hexagonal AuBe55 in P-6, hexagonal, element: Au by r²SCAN, harmonic → r2SCAN first phonon gap ω_top/ω_bottom (no gap = 1) 1, zero-point energy (ZPE) calculated with r2SCAN 92.6 meV per atom, S_vib(298 K, r2SCAN) 538 J/(mol K), average vibrational frequency of Au (r2SCAN) 126 cm⁻¹, r²SCAN average force constant of gold 252 N/m, r2SCAN rms vibrational amplitude of Au per Cartesian direction at 0 K 0.0276 Å
TaRuCo2 in P4/mmm by DFT (PBEsol) → softest optical mode frequency at q = 0 (negative if unstable) 140.9 cm⁻¹, mean coefficient of linear thermal expansion at T = 300 K 7.572 ×10⁻⁶ K⁻¹, Gruneisen gamma at 300 K 2.017, Cp(300 K) 97.28 J/(mol K), standard entropy at 298.15 K 122.00 J/(mol K)
c-BN by DFT (PBEsol) → mean coefficient of linear thermal expansion at T = 300 K 1.635 ×10⁻⁶ K⁻¹, Gruneisen gamma at 300 K 0.830, Cp(300 K) 16.226 J/(mol K), standard entropy at 298.15 K 6.718 J/(mol K) [measured: linear thermal expansion coefficient = 3.5 10⁻⁶/K (cubic), heat capacity = 16.03 J/(mol K) (c-BN (zincblende), 300 K); BN (phase not stated): standard entropy = 14.32 J/(mol K) (298 K)]
α-MoB by DFT (PBEsol) → softest optical mode frequency at q = 0 (negative if unstable) 164.1 cm⁻¹, mean coefficient of linear thermal expansion at T = 300 K 5.302 ×10⁻⁶ K⁻¹, Gruneisen gamma at 300 K 1.729, Cp(300 K) 37.40 J/(mol K), standard entropy at 298.15 K 33.92 J/(mol K) [measured: heat capacity = 39.4 J/(mol K) (polycrystal, 298.16 K, drop calorimetry), standard entropy = 25.3 J/(mol K) (tetragonal, 298 K)]
L10 PtZn in P4/mmm, tetragonal, element: Zn by PET-OMAD, harmonic (on a structure that the potential relaxed and DFT didn't) → first phononic band gap edge ratio from a machine-learned interatomic potential (upper/lower, 1 when there is no gap) 1, vibrational zero-point energy calculated with a machine learning force field 25.4 meV per atom, vibrational entropy at 298 K from a machine-learning potential 75.8 J/(mol K), MLIP harmonic CV(298 K) 47.8 J/(mol K), Zn phonon band center (MLIP) 168 cm⁻¹, MLIP-predicted per-axis RMS thermal displacement of Zn atoms at 298 K 0.079 Å
hexagonal MgPo in P63mc, hexagonal by r²SCAN, harmonic, at constant volume → harmonic heat capacity at 298 K by r2SCAN 47.4 J/(mol K)
tetragonal NaLi3Zr2F12 in I41/acd, tetragonal, element: Na by a learned potential, harmonic, at constant volume, on a structure that the potential relaxed and DFT didn't → MLIP harmonic CV(298 K) 367 J/(mol K)
cubic Pa3Ir3Sb4 in I-43d, cubic, element: Sb by r²SCAN+rVV10, harmonic → r2SCAN first phonon gap ω_top/ω_bottom (no gap = 1) 1, zero-point energy (ZPE) calculated with r2SCAN 22.5 meV per atom, S_vib(298 K, r2SCAN) 405 J/(mol K), average vibrational frequency of Sb (r2SCAN) 145 cm⁻¹, r²SCAN average force constant of antimony 163 N/m, r2SCAN rms vibrational amplitude of Sb per Cartesian direction at 0 K 0.0331 Å
orthorhombic K3Y(BO3)2 in Pnnm, orthorhombic by a learned potential, quasi-harmonic to first order, at constant pressure, on a structure that the potential relaxed and DFT didn't → heat capacity at constant pressure at 300 K by a learned potential 216 J/(mol K)
A15 Mo3Ge in Pm-3n by DFT (PBEsol) → mean coefficient of linear thermal expansion at T = 300 K 6.288 ×10⁻⁶ K⁻¹, Gruneisen gamma at 300 K 1.853, Cp(300 K) 94.44 J/(mol K), standard entropy at 298.15 K 113.40 J/(mol K)
B20 AuBe by PBEsol with the coupling to phonons → Sommerfeld coefficient 2.29 mJ/(mol K²) [measured: Sommerfeld coefficient = 1.85 mJ/(mol K²) (at a low temperature, from the heat capacity, on a polycrystal)]
galena (PbS) in Fm-3m, started as Pmmn by PET-OMAD-S (machine-learned potential) → mean coefficient of linear thermal expansion at T = 300 K 22.67 ×10⁻⁶ K⁻¹, Gruneisen gamma at 300 K 2.313, Cp(300 K) 50.74 J/(mol K), standard entropy at 298.15 K 92.52 J/(mol K) [measured: linear thermal expansion coefficient = 20.14 10⁻⁶/K (galena, 313 K), Grüneisen parameter = 2 (NaCl type), heat capacity = 49.6 J/(mol K) (galena, 273 K), standard entropy = 91.3 J/(mol K) (cubic, 298 K)]
cubic Al in Fm-3m, cubic, external pressure of 6 GPa by DFT (PBEsol) → mean coefficient of linear thermal expansion at T = 300 K 13.74 ×10⁻⁶ K⁻¹, Gruneisen gamma at 300 K 1.837, Cp(300 K) 22.92 J/(mol K), standard entropy at 298.15 K 23.95 J/(mol K) [measured: Al (Fm-3m) at ambient pressure: Grüneisen parameter = 2.17 (293 K, from expansion), standard entropy = 28.3 J/(mol K) (298.15 K); Al (fcc, Fm-3m) at ambient pressure: linear thermal expansion coefficient = 23.6 10⁻⁶/K, heat capacity = 23.7 J/(mol K) (273 K)]
hcp Y in P63/mmc, hexagonal, external pressure of 2 GPa by PET-OMAD-S (machine-learned potential) → softest optical mode frequency at q = 0 (negative if unstable) 94.43 cm⁻¹, mean coefficient of linear thermal expansion at T = 300 K 6.955 ×10⁻⁶ K⁻¹, Gruneisen gamma at 300 K 0.626, Cp(300 K) 24.51 J/(mol K), standard entropy at 298.15 K 44.19 J/(mol K) [measured: Y (P63/mmc) at ambient pressure: linear thermal expansion coefficient = 10.6 10⁻⁶/K (polycrystal, 295 K, CRC Handbook value), Grüneisen parameter = 1 (295 K, from tabulated expansion), heat capacity = 26.5 J/(mol K) (293 K), standard entropy = 44.4 J/(mol K) (298.15 K, evaluated compilation)]
Cs2LiScCl6 in Fm-3m by PBEsol, harmonic → upper bound over lower bound of the lowest phononic bandgap from DFT-PBEsol (taken as 1 without a gap) 1.17, E_ZPE from PBEsol phonons 25.6 meV per atom, vibrational entropy at 298 K (PBEsol) 401 J/(mol K), isochoric heat capacity at T = 298 K from harmonic lattice dynamics (DFT-PBEsol) 238 J/(mol K), octahedral rotation mode frequency from PBEsol (negative values denote imaginary modes) 61 cm⁻¹
hexagonal NaNbSe2 in P63/mmc, hexagonal, element: Nb by a learned potential, harmonic, at constant volume, on a structure that the potential relaxed and DFT didn't → MLIP harmonic CV(298 K) 92.4 J/(mol K)